DFT results

Ta₆Al₇ [#166] (pH: 7) was studied in a Pourbaix diagram (r²SCAN, with tabulated energies of ions and oxides), where its thermodynamic driving force for aqueous decomposition at pH 7 and a potential of 1.23 V equals 8.76 eV/atom, its atomic fraction lost to dissolution or gas evolution at pH 7 and 1.23 V (excluding O and H) equals 0.00 % and its volume of oxygen-bearing solid decomposition products relative to the original volume at 1.23 V and pH 7 equals 2.0.
Within r²SCAN with HSE06 band edges, V_{As} in wurtzite AlAs [#186] (in the growth that favours it most) (remark: further charges may be stable) is found to have a formation energy (E_F = E_g/2) of 3.28 eV.
Mg2HgS3 [Cc] was studied in evGW0 from r²SCAN, where its minimum direct band gap (evGW0) equals 3.54 eV.
Within r²SCAN+U, Ca3Mn2Si4O14 [C2/c] is found to have a Ca phonon band center of 197 1/cm, a Mn phonon band center of 283 1/cm, a Si phonon band center of 585 1/cm and an O phonon band center of 493 1/cm.
La2RhPt [Amm2] was studied in r2SCAN meta-GGA, where its V_zz at the Rh nucleus equals 2.89 ×10²¹ V/m² and its η_Q(Rh) equals 0.56.
Ca₂ZnMoO₆ [#14] was studied in r2SCAN meta-GGA, where its RMS atomic displacement (Mo, a axis, 298 K) equals 0.063 angstrom, its b-axis RMS displacement of Mo at 298 K equals 0.061 angstrom, its rms displacement of Mo along c at 298 K equals 0.061 angstrom, its RMS atomic displacement (O, a axis, 298 K) equals 0.085 angstrom, its b-axis RMS displacement of O at 298 K equals 0.084 angstrom and its rms displacement of O along c at 298 K equals 0.085 angstrom.
Within r²SCAN+rVV10, K₈Na₂In₂OS₇ [#1] is found to have a ρ of 2.52 g/cm3, a formation energy ΔE_cp relative to the most competing phases of 31 meV/atom and a cohesive energy (E_coh) of 3.29 eV/atom.
Within r2SCAN meta-GGA, CsZrBS₄ [#11] is found to have a mean Bader effective charge Q_B of Cs of 0.84 e, a mean Bader effective charge Q_B of Zr of 2.20 e, a mean Bader effective charge Q_B of B of 1.61 e and a mean Bader effective charge Q_B of S of -1.16 e.
Within r²SCAN+U, NiTi₂O₅ [#15] is found to have a distance to the convex hull of 18 meV/atom and a ρ of 4.65 g/cm3.
Within r2SCAN meta-GGA, ScMgPd [#189] is found to have a CIELAB lightness L* of 81, an a* coordinate in CIELAB color space of 2, a b* value of 11 and a CIELAB chroma C* of 11.
Within r2SCAN meta-GGA, BaY2O4 [Pnma] is found to have an electron density-of-states effective mass of 0.74 mₑ, an effective density of states in the conduction band at room temperature of 1.6e+19 cm⁻³, a spacing of the two lowest CBs of 0.39 eV, an effective mass of a hole (m*_h) of 3.2 mₑ, a valence band DOS mass of 3.6 mₑ and a valence band effective density of states N_v at room temperature of 1.7e+20 cm⁻³.
Within NEVPT2, CdZnTeSe [R3m] is found to have an E(⁴T_1(F)) of Co²⁺ of 0.69 eV and a Co²⁺ ⁴T_1(P) band position of 2.26 eV.